Computed values

α-Ti; revPBE; isotropic shear modulus: 47.9 GPa; isotropic Young's modulus: 125 GPa; isotropic Poisson's ratio: 0.306; elastic constant C11: 172 GPa; elastic constant C12: 77.1 GPa; elastic constant C13: 71.0 GPa [experiment: shear modulus = 44 GPa (alpha, hcp, commercially pure), Young's modulus = 120 GPa (polycrystal, 99.4 wt.% purity), Poisson's ratio = 0.35 (298 K), C11 = 162 GPa (hcp alpha, single crystal, ultrasonic), C12 = 92 GPa (α, hexagonal close-packed, single crystal, 298 K, adiabatic), C13 = 69 GPa (hcp)]
orthorhombic Ni2Si; vdW-DF2 (remark: it relaxed far from the starting structure); isotropic shear modulus: 36.8 GPa; isotropic Young's modulus: 102 GPa; isotropic Poisson's ratio: 0.383; elastic constant C11: 154 GPa; elastic constant C12: 143 GPa; elastic constant C13: 108 GPa [experiment: Young's modulus = 160.88 GPa]
perovskite YTiO3 (Pnma); LAK; isotropic shear modulus: 76.6 GPa; isotropic Young's modulus: 202 GPa; isotropic Poisson's ratio: 0.320; elastic constant C11: 305 GPa; elastic constant C12: 155 GPa; elastic constant C13: 156 GPa
tetragonal Ni2YB2C (I4/mmm); PBE+D3; isotropic shear modulus: 79.0 GPa; isotropic Young's modulus: 209 GPa; isotropic Poisson's ratio: 0.321; elastic constant C11: 295 GPa; elastic constant C12: 148 GPa; elastic constant C13: 146 GPa [experiment: C11 = 284 GPa (300 K, time of flight), C12 = 143.9 GPa (77 K, ultrasonic phase method), C13 = 125 GPa (300 K, ultrasound)]
rocksalt CsH; optB88-vdW; isotropic shear modulus: 7.56 GPa; isotropic Young's modulus: 18.4 GPa; isotropic Poisson's ratio: 0.219; elastic constant C11: 28.8 GPa; elastic constant C12: 2.0 GPa; elastic constant C13: 2.0 GPa
zircon-type VTbO4; PBE; isotropic shear modulus: 48.6 GPa; isotropic Young's modulus: 129 GPa; isotropic Poisson's ratio: 0.330; elastic constant C11: 227 GPa; elastic constant C12: 43.0 GPa; elastic constant C13: 81.6 GPa [experiment: C11 = 240 GPa, C12 = 55 GPa]
ZnSO4·7H2O (P212121); optB88-vdW; isotropic shear modulus: 11.6 GPa; isotropic Young's modulus: 30.7 GPa; isotropic Poisson's ratio: 0.325; elastic constant C11: 41.7 GPa; elastic constant C12: 24.1 GPa; elastic constant C13: 23.9 GPa
rock-salt TaC (Fm-3m); revPBE+D3; isotropic shear modulus: 239 GPa; isotropic Young's modulus: 583 GPa; isotropic Poisson's ratio: 0.220; elastic constant C11: 805 GPa; elastic constant C12: 117 GPa; elastic constant C13: 117 GPa [experiment: shear modulus = 220 GPa (B1, 300 K), Young's modulus = 560 GPa, Poisson's ratio = 0.25, C11 = 595 GPa (B1, single crystal, ultrasonics), C12 = 150 GPa (B1, single crystal, neutron data)]
L12 AlNi3; vdW-DF-cx; isotropic shear modulus: 94.4 GPa; isotropic Young's modulus: 244 GPa; isotropic Poisson's ratio: 0.295; elastic constant C11: 268 GPa; elastic constant C12: 164 GPa; elastic constant C13: 164 GPa [experiment: shear modulus = 77 GPa (γ', polycrystalline average), Young's modulus = 203.1 GPa (cubic L12, ceramic, 300 K), Poisson's ratio = 0.308 (γ', polycrystalline average), C11 = 224.3 GPa (cubic L12, single crystal), C12 = 148 GPa (γ')]
rhombohedral Na3Li(SO4)2·6H2O (R3c); PBE0; isotropic shear modulus: 15.4 GPa; isotropic Young's modulus: 39.6 GPa; isotropic Poisson's ratio: 0.284; elastic constant C11: 53.5 GPa; elastic constant C12: 21.5 GPa; elastic constant C13: 17.9 GPa
fluorite-type Ga2Au; vdW-DF3-opt2; isotropic shear modulus: 16.5 GPa; isotropic Young's modulus: 46.0 GPa; isotropic Poisson's ratio: 0.392; elastic constant C11: 85.2 GPa; elastic constant C12: 63.7 GPa; elastic constant C13: 63.7 GPa
α-Zr (P63/mmc); rev-vdW-DF2; isotropic shear modulus: 32.6 GPa; isotropic Young's modulus: 88.1 GPa; isotropic Poisson's ratio: 0.350; elastic constant C11: 147 GPa; elastic constant C12: 67.8 GPa; elastic constant C13: 70.7 GPa [experiment: shear modulus = 36 GPa (polycrystal, 298 K, arc-melted sponge Zr, dynamic), Young's modulus = 96 GPa (hcp), Poisson's ratio = 0.33 (298 K, crystal bar), C11 = 143.4 GPa (hcp, single crystal, 298 K), C12 = 72.8 GPa (single crystal, ultrasonic), C13 = 65.3 GPa (single crystal, 298 K)]